DFT results

r2SCAN run on hexagonal PbCuGd (P6_3mc, No. 186) finished: volume per atom = 22.8 Å³/atom
r2SCAN run on Ba3SrGa3Al3O12Te (R3) finished: volume per atom = 19.6 Å³/atom
MACE-MPA-0 (machine-learned potential) run on Co5Al4Sn (P4/mmm) finished: volume per atom = 12.2 Å³/atom
MS1 run on orthorhombic Zr3C (Immm, No. 71) finished: volume per atom = 19.2 Å³/atom
r2SCAN run on SrS2 (I4/mcm), at 4.5 GPa finished: volume per atom = 22.4 Å³/atom
r²SCAN+rVV10 run on monoclinic UCdBa2S6 (C2/m, No. 12) finished: volume per atom = 26.1 Å³/atom
r2SCAN run on monoclinic AgTlTe3 (C2/c, No. 15) finished: volume per atom = 33.4 Å³/atom
SevenNet-l3i5 (machine-learned potential) run on Bi2Si3O9 (P63/m) finished: volume per atom = 14.4 Å³/atom
r2SCAN run on Ba8Y4CuW3O24 (I4/mmm) finished: volume per atom = 15.0 Å³/atom
SevenNet-l3i5 (machine-learned potential) run on orthorhombic Ti5Co6Nb (Cmmm, No. 65) finished: volume per atom = 13.4 Å³/atom
MS-PBEl run on rhombohedral potassium azide (R-3m, No. 166) finished: volume per atom = 22.2 Å³/atom [experimental value: KN3 (I4/mcm): volume 16.62 Å³/atom (diffraction)]
r2SCAN run on monoclinic zirconium selenite (P2_1/c, No. 14) finished: volume per atom = 15.9 Å³/atom
r2SCAN run on monoclinic Zr4C3 (P2/c, No. 13) finished: volume per atom = 15.0 Å³/atom
MEAM (force field) run on orthorhombic MnCoFe (Pnma, No. 62), +2% strain applied along the [010] axis finished: volume per atom = 11.7 Å³/atom
r2SCAN run on tetragonal CoLaC2 (P4_1, No. 76) finished: volume per atom = 13.5 Å³/atom
r2SCAN run on monoclinic InPd15B8 (Cm, No. 8) finished: volume per atom = 13.0 Å³/atom
optB86b-vdW run on MoB2 (R-3m) finished: volume per atom = 9.6 Å³/atom [experimental value: MoB2 (P6/mmm): volume 8.14 Å³/atom (diffraction)]
PET-MAD-S 1.6+D3(BJ) (machine-learned potential) run on monoclinic Bi4Sc2Ba3 (C2/m, No. 12) finished: volume per atom = 38.9 Å³/atom
MACE-MPA-0 (machine-learned potential) run on trigonal Bi2Al2Au5Co (P3m1, No. 156) finished: volume per atom = 21.7 Å³/atom
r²SCAN+rVV10 run on 1T-platinum ditelluride finished: volume per atom = 25.0 Å³/atom [experimental value: volume 24.43 Å³/atom (diffraction)]
r2SCAN run on trigonal CaSnP2O8 (P-3, No. 147) finished: volume per atom = 12.2 Å³/atom
OFR2 run on hexagonal ditungsten nitride (P6_3/mmc, No. 194) finished: volume per atom = 12.1 Å³/atom
MACE-MPA-0 (machine-learned potential) run on tetragonal Ga2Au6CaBa (P4mm, No. 99), 2/2 SL (remark: doubtful: it relaxed to a cell whose proportions differ from the given one's by over 8%) finished: volume per atom = 23.2 Å³/atom
r2SCAN run on Cs2Pb(CO3)2 (R-3m) finished: volume per atom = 17.7 Å³/atom
rigid-ion Morse (force field) run on monoclinic Ca5BaO6 (C2/m, No. 12), biaxially strained by +3% in the (001) plane finished: volume per atom = 15.1 Å³/atom
HSE06 run on Cs2KAt3 (P-3m1) finished: volume per atom = 58.6 Å³/atom
PBEsol run on cubic VAg3Te4 (P-43m, No. 215) finished: volume per atom = 30.8 Å³/atom
r2SCAN run on orthorhombic gallium oxide (Pbcn, No. 60), biaxially strained by +1% in the (010) plane finished: volume per atom = 9.5 Å³/atom [experimental value: unstrained Ga2O3 (C2/m): volume 10.44 Å³/atom (273 K, diffraction)]
PET-OMat-S (machine-learned potential) run on triclinic K3NaAg2SbBi (P1, No. 1) finished: volume per atom = 34.3 Å³/atom
r2SCAN run on Tm3Rh3Ga8 (Immm) finished: volume per atom = 17.4 Å³/atom
LDA run on SrPtTeO6 (P312), -1.5% biaxial strain in the (0001) plane finished: volume per atom = 13.4 Å³/atom
r2SCAN run on AgTlCoCl4 (I-4), spins parallel finished: volume per atom = 30.4 Å³/atom